DFT results

MoSn2S2Se4 (space group P3m1), at 1.5 GPa by rev-vdW-DF2 => average volume per atom 22.2 Å3/atom
CsLuS2 (space group R-3m) by r²SCAN+rVV10 => B/G 1.59, longitudinal acoustic velocity 4.03 km s⁻¹, transverse wave speed cT 2.36 km s⁻¹, vm 2.61 km s⁻¹, ΘD 258 K, minimum lattice thermal conductivity 0.54 W/mK
MoRh8 (space group I4/mmm), -3% biaxial strain in the (001) plane by AM05 => density of states N(E) averaged over approximately EF ± 0.2 eV 1.038 states/eV per atom
ScPtAuIn (space group F-43m) by DFT-r2SCAN => ε2 at 3 eV excluding the intraband (Drude) term 9.7, ε2 at 5 eV excluding the intraband (Drude) term 10
Sc5TiZn4 (space group P4/mmm) by DFT-r2SCAN => modulus of elasticity in shear 46.6 GPa, Young's modulus (Y) 117 GPa, Poisson ratio (ν) 0.25, calculated density 4.65 g/cc, B 79.4 GPa, universal elastic anisotropy index 1.5
KTl2VF6 (space group P21/c) by r²SCAN+U => electron density-of-states effective mass 12 mₑ, electron effective density of states (Nc) at 300 K 1.1e+21 per cm³, E(next same-spin CB) − E(lowest CB) 0.00 eV, separation between Ec↑ and Ec↓ 0.89 eV, hole effective mass mh* 21 mₑ, hole density-of-states effective mass 13 mₑ
MnNi2Pt (space group P4/mmm) by DFT-r2SCAN => density of states at the Fermi energy 0.47 per eV per atom
cubic In2O3(100)/tetragonal AgYTe2(001) junction by r²SCAN+rVV10 => work of separation 1.62 J/m2, shortest nearest-neighbor distance across the interface 2.05 Å, interface dipole potential 0.152 eV
ZrTi3O2S2 (space group P3m1) by DFT-r2SCAN => density of states N(E) averaged over approximately EF ± 0.2 eV 0.658 states/eV per atom
(110) CuGaTeS surface (space group Cc), top layer Te, then Ga, from the bulk band edges by DFT-r2SCAN => surface electron affinity χ 3.99 eV
Ba2CoGe2O7 (space group P-421m), double counting: following, bands: pbesol, kelvin: 300 by PBEsol+DMFT at 300 K, paramagnetic => energy gap from paramagnetic DMFT 3.9 eV, largest long-lived local moment of the paramagnet along a single axis from dynamical mean-field theory 2.90 μB, largest equal-time local moment along one axis in DMFT 2.90 μB
CsRbPbCl4 (space group I4mm) by r²SCAN+rVV10 => conduction-band effective mass parallel to the ab plane 0.29 mₑ, electron m* (∥ c) 5.1 mₑ
BiSbO3 (space group P21/c), Sn_Sb center by r²SCAN, against HSE06's band edges => depth of the donor charge transition level from the CBM 1.91 eV, EA − EV 1.47 eV, deepest defect level measured from the nearest band edge 1.47 eV
La3YO (space group Pm-3m) by r²SCAN+rVV10 => principal EFG component Vzz at the La site -19.2 ×10²¹ V/m², EFG asymmetry (La) 0.00, absolute value of eQV_zz/h at the lanthanum nucleus 95.8 MHz, frequency of the uppermost La NQR line 20.5 MHz, principal EFG component Vzz at the Y site 0.00 ×10²¹ V/m², principal EFG component Vzz at the O site 0.00 ×10²¹ V/m²
Hf2ZrB6 (space group P6/mmm) by DFT-r2SCAN => absorptive part ε2 of the interband dielectric function averaged from 800 to 2500 nm 24
C13H7CdNO5 (space group P-1) by r²SCAN+rVV10 => energy above hull (E_hull) 214 meV atom⁻¹, atomisation energy per atom 5.44 eV per atom, calculated density 2.28 g/cc
2H-molybdenum disulfide, P_S-Nb_Mo associate by DFT-HSE06 => binding energy of the complex (isolated defects minus complex) for Nb_Mo^-1 + P_S^-1 -> (Nb_Mo–P_S)^-2 -0.74 eV
ZnP3O9 (space group Cc) by DFT-r2SCAN (remark: metallic, and in good metals electrons carry most of the heat) => B/G 1.40, longitudinal acoustic velocity 5.05 km s⁻¹, transverse wave speed cT 3.05 km s⁻¹, vm 3.38 km s⁻¹, ΘD 434 K, minimum lattice thermal conductivity 1.2 W/mK
Pd3Ag2Pb (space group Cmmm) by DFT-PBEsol => density of states N(E) averaged over approximately EF ± 0.2 eV 0.276 states/eV per atom, polycrystalline shear modulus in the Voigt-Reuss-Hill approximation 45.09 GPa, E_VRH 122.3 GPa, isotropic Poisson ratio (VRH) 0.356, polycrystalline longitudinal sound velocity 4.038 km s⁻¹, vt (polycrystal) 1.908 km s⁻¹
Li2(NH3)8Te2 (space group P-1) by r²SCAN+rVV10 => energy above hull (E_hull) 0.0 meV atom⁻¹, atomisation energy per atom 3.30 eV per atom, calculated density 1.88 g/cc, formation energy with SOC -0.452 eV per atom
Bi6CoO8(SO4)2 (space group C2) by r²SCAN+U => θCW -1.2 K
Ba3Pd3Sn (space group Cmcm) by DFT-r2SCAN => density of states at the Fermi energy 0.60 per eV per atom
NaUSn2S6 (space group R3) by r²SCAN+rVV10 => shortest Sn–S distance 2.53 Å, shortest U–S distance 2.63 Å, shortest Na–S distance 2.78 Å
TiAl2 (space group Pmmn), +1.5% biaxial strain in the (001) plane by PET-OMAD-S (machine-learned potential) => average volume per atom 16.5 Å3/atom; vs experiment: unstrained TiAl2 (Cmmm): volume 16.09 Å³/atom (diffraction)